Computed values

r2SCAN+U gives InVF6 [R-3] a saturation magnetic polarisation Js of 0.21 T.

HSE06 gives Ca5Sc2O8 [C2/m] a theoretical band-gap energy of 5.34 eV.

r2SCAN+rVV10 gives C15H12N6OPbS2 [P-1] a second-order elastic constant C24 of 10.4 GPa, a second-order elastic constant C25 of 0.6 GPa, a second-order elastic constant C26 of 3.4 GPa, a second-order elastic constant C34 of 8.9 GPa, a second-order elastic constant C35 of -3.2 GPa and a second-order elastic constant C36 of 0.7 GPa.

r2SCAN+rVV10 predicts that SnAs2 [Pbam] has a distance to the convex hull of 18 meV per atom, a cohesive energy Ec of 3.25 eV atom⁻¹, a crystal density of 5.48 g cm⁻³ and a ΔEf with SOC of -0.052 eV atom⁻¹.

HISS predicts that Ta5VRhNi [Pmm2] has a mean density of states in a window of roughly ±0.2 eV centred on EF of 0.513 states/eV per atom.

PBEsol gives Al2B3As3Sb2 [Imm2] (uniaxial strain ∥ [010]: +3%) a mean density of states in a window of roughly ±0.2 eV centred on EF of 0.218 states/eV per atom, an energy relative to the unstrained structure of 4.516 meV per atom and a uniaxial normal stress (compression negative) of 2.475 GPa.

r2SCAN gives TiW3Re2 [P-3m1] a crystal density of 17.46 g cm⁻³, an energy relative to competing phases of 46 meV per atom, a cohesive energy Ec of 7.50 eV atom⁻¹ and a N(EF) of 0.42 per eV per atom.

r2SCAN gives LaSi3N5 [P212121] an electron Fröhlich coupling constant of 3.40, an electron polaron binding energy Ep of 230 meV, a Fröhlich coupling constant α for holes of 3.05, a hole polaron binding energy of 205 meV and an averaged LO-phonon energy ELO of 65 meV.

In experiments on Cu2Mn3O8 (C2/m), the density is 5.23 g/cm³ (monoclinic, single crystal, directly measured density, not X-ray). HSE06 gives Cu2Mn3O8 [C2/m] a theoretical Eg^dir of 2.76 eV, a crystal density of 5.34 g cm⁻³ and an energy relative to competing phases of -8 meV per atom.

r2SCAN gives La6Au5Ga [Immm] a mean atoms-in-molecules (AIM) basin volume for La of 23.1 Å^3, a mean atoms-in-molecules (AIM) basin volume for Au of 31.2 Å^3 and a mean atoms-in-molecules (AIM) basin volume for Ga of 28.2 Å^3.

r2SCAN+rVV10 with HSE06 band edges predicts that tetragonal BaO2(001)/tetragonal ZnGa2S4(100) has a valence band offset (BaO2 relative to ZnGa2S4) of 1.96 eV and a conduction band offset (BaO2 relative to ZnGa2S4) of 2.24 eV.

r2SCAN gives Cu2SeCl2 [C2/c] a bandwidth of hyperbolic dispersion of 0.11 eV and a ⟨ε2^inter⟩ (800–2500 nm) of 16.

PBEsol predicts that HfRh5 [Cmmm] (+3% biaxial strain in the (100) plane) has a cell volume per atom of 14.9 Å³/atom.

HSE06 gives V2OF4 [C2/c] a theoretical band-gap energy of 2.90 eV.

r2SCAN predicts that AmP2O7 [Pca21] has a per-atom electron population of the occupied Am(6d) states of 1.3, an Am 6d-band center vs. VBM (occupied states) of -4.07 eV, a per-atom electron population of the occupied Am(5f) states of 5.8, an Am 5f-band center vs. VBM (occupied states) of -1.14 eV, a per-atom electron population of the occupied P(3p) states of 1.1 and a P 3p-band center vs. VBM (occupied states) of -5.52 eV.

r2SCAN+rVV10 gives Cs2(N3)Cl [P4/mbm] a bulk modulus B0 of 21 GPa.

r2SCAN+rVV10 predicts that cubic LaSn3(110) on rock-salt LiF(100) has a shortest distance across the interface of 2.61 Å and an interfacial dipole energy of 1.24 eV.

r2SCAN gives the (21-30) surface of SrSn3O4 [P-62c] a surface energy γ of 0.46 J m-2.

PBEsol predicts that CuIn2 [P4/mmm] has a cell volume per atom of 20.7 Å³/atom.

MS1 gives Hf3CoNi2Si3 [P3m1] (remark: doubtful: it includes the strain energy of another functional's geometry) a formation enthalpy of -0.40 eV atom⁻¹.

In experiments on GaP (P63mc), the band gap is 2.19 eV (nanostructure, film, 10 K, photoluminescence excitation). M06-SX predicts that wurtzite GaP has a theoretical minimum direct energy gap of 2.319 eV.

r2SCAN predicts that RbNaPbO3 [C2/c] has an elongation of the equilibrium crystal shape of 1.14, a degree of flatness of the equilibrium particle shape of 1.44, an area fraction of the dominant facet family in the Wulff shape of 38 %, an area-averaged γ of the equilibrium crystal shape (ECS) of 0.53 J m-2, a formation energy of a 5 nm nanoparticle of -1.317 eV atom⁻¹ and a Wulff shape sphericity Ψ of 0.913.

r2SCAN predicts that Rh5Ir4Pt [P4/mmm] has a Rh–Ir nearest-neighbor distance of 2.66 Å, a NN Pt–Pt separation of 2.70 Å and a NN Rh–Rh separation of 2.70 Å.

r2SCAN gives the (100) TaNb4Mo5 surface [P4/mmm] (outermost layer TaNb4, subsurface 5 Mo) a work function Φ of 3.81 eV.